Simulation summary

* Zr4MgSiC2 (P-6m2): SevenNet-0 (machine-learned potential) mean atomic volume 17.8 A^3/atom
* Ba2 F8 Np1 (C2/m): r2SCAN volume magnetization μ0M 0.20 T
* Co1 O6 Po1 Zn2 (C2/c): r2SCAN+U volume magnetization μ0M 0.29 T
* vacancy-ordered double perovskite Cs2SnCl6: r2SCAN ρ_calc 3.468 g/cm3, average distance from each atom to its closest neighbor 2.731 Å, lattice constant a 10.46 Å, mean distance d_avg of the 12 nearest atoms from the Cs site 3.701 Å [experiment: a = 10.372 Å (cubic vacancy-ordered perovskite, powder XRD)]
* Pb1 Pt6 Sn1 (R-3m), 2/2 superlattice: PET-OMat-S (machine-learned potential) mean atomic volume 17.2 A^3/atom
* Mn4 Sc1 V1 (R3m): r2SCAN volume magnetization μ0M 0.49 T, spin polarization of the density of states at the Fermi level 40 %
* HfTaMoSe6 (P3): r2SCAN+rVV10 (remark: the magnetic order is undecided) net magnetization 0.02 μB/atom
* H1 O10 P3 Pr1 Rb1 (P-1): r2SCAN bulk modulus 38 GPa
* CdCl2-type NiCl2, vacancy-mediated chlorine self-diffusion, ion charge: -1, path: the easiest: HSE06 on a learned potential's paths barrier height for migration 1.13 eV
* Ca1 Ga1 In1 Mg5 (C2/c): LDA (remark: doubtful: the k-mesh, or the interpolation on it, may be too coarse) mean atomic volume 22.9 A^3/atom
* Mo3 Nb1 V2 (P4/mmm): r2SCAN shear elastic modulus 63.7 GPa, E-modulus 175 GPa, transverse contraction ratio 0.37, ρ_calc 8.85 g/cm3, inverse volume compressibility 232 GPa, universal anisotropy index A^U 1.5
* Sc5CuSe8 (F-43m): PBEsol mean atomic volume 23.6 A^3/atom
* Cu4In (I4/m): r2SCAN+D4 mean atomic volume 13.2 A^3/atom
* F6 Fe1 Ga1 In1 (C2): r2SCAN+U ∂Eg/∂p 46.4 meV/GPa, theoretical band-gap deformation potential dE_g/d ln V -1.63 eV, theoretical dE_g^dir/d ln V -1.23 eV, volume scaling exponent of the magnetic moment 0.00, inverse volume compressibility 35.0 GPa
* Cr3 Fe1 Mo2 (R-3m): LDA average DOS within approximately ±0.2 eV of the Fermi level 1.415 states/eV per atom
* β-Si3N4, vacancy–phosphorus complex (VSi–PSi): HSE06 (remark: P_Si–v_Si can rearrange into a lower defect; v_Si(-4) may not be converged; v_Si can rearrange into a lower defect) binding energy (energy cost of separating the pair) for (P(Si)-V(Si))^-3 from P(Si)^+1 + V(Si)^-4 2.90 eV